Computed values

Within the Hubbard-I limit (on PBEsol, with multiplets scaled to measurement), EuBi<sub>2</sub>O<sub>4</sub>Cl (P4/mmm, No. 123) is found to have a charge-transfer energy from the filled bands to the 4f shell of 3.3 eV and a valence of the lanthanide in the Hubbard-I limit of 3.

K<sub>2</sub>MgMo<sub>2</sub>O<sub>8</sub>·2H<sub>2</sub>O (P-1, No. 2) was studied in r2SCAN+rVV10, where its formation energy equals -2.01 eV/atom.